Au₃Pd₂Pt₂ in No. 12 by DFT-r2SCAN -> volume 16.1 Å³/atom
LaAlWO6 in P312 by DFT-HSE06 -> volume 12.8 Å³/atom
zinc metatitanate in No. 36, uniaxially strained by -1.5% along [010] by rigid-ion Morse (force field) (remark: doubtful: it relaxed to a cell whose proportions differ from the given one's by over 8%) -> volume 10.2 Å³/atom
CuFe₂ScZr₂ in No. 107 by SevenNet-0 (machine-learned potential) -> volume 16.4 Å³/atom
H₂Mg₃Pt₂ in No. 139 by DFT-r2SCAN -> volume 13.2 Å³/atom
NbSSe in No. 156, superlattice with 4/4 periodicity by rev-vdW-DF2 -> volume 20.6 Å³/atom
Cd₂Ir in No. 225 by WC -> volume 20.8 Å³/atom
AgPtZr₆ in No. 200 by DFT-PBEsol -> volume 20.0 Å³/atom
Al3Ga2Sb2As3 in Cm, -0.5% biaxial strain in the (001) plane by PET-OMAD-S (machine-learned potential) -> volume 24.9 Å³/atom
IrS₆Ti₂ in No. 12 by r2SCAN+rVV10 -> volume 19.0 Å³/atom
C₃Ta₂Ti₂ in No. 160 by DFT-PBEsol -> volume 11.7 Å³/atom
Al₂CuGaO₅ in No. 62 by DFT-r2SCAN -> volume 10.1 Å³/atom
AlInP₂S₈ in No. 16 by r2SCAN+rVV10 -> volume 27.1 Å³/atom
C₁₄H₁₄MoO₆ in No. 2 by r2SCAN+rVV10 -> volume 9.7 Å³/atom
YHBrI in P63mc, at 3 GPa by HSE06+D3 -> volume 22.2 Å³/atom
Y3Ag4Zn4 in Immm by DFT-r2SCAN -> volume 20.2 Å³/atom
A15 triniobium aluminide by LAK -> volume 18.1 Å³/atom
HfO₃Pu in No. 62 by r2SCAN+U -> volume 13.6 Å³/atom
RuSiTi in No. 46 by DFT-r2SCAN -> volume 14.1 Å³/atom; vs expt.: volume = 14.16 Å³/atom (diffraction)
lanthanum yttrium oxide in No. 73 by DFT-HSE06 -> volume 16.5 Å³/atom
GaMnO₆Ru in No. 102 by r2SCAN+U -> volume 10.0 Å³/atom
B19 PdTi in No. 51 by EAM (force field) -> volume 16.6 Å³/atom; vs expt.: PdTi (Pm-3m): volume = 16.08 Å³/atom (diffraction)
CsRbBr2F2 in I4mm, at 3 GPa by B3LYP+SOC -> volume 27.3 Å³/atom
rock-salt magnesium oxide by DFT-PBEsol -> volume 9.3 Å³/atom; vs expt.: volume = 9.34 Å³/atom (diffraction)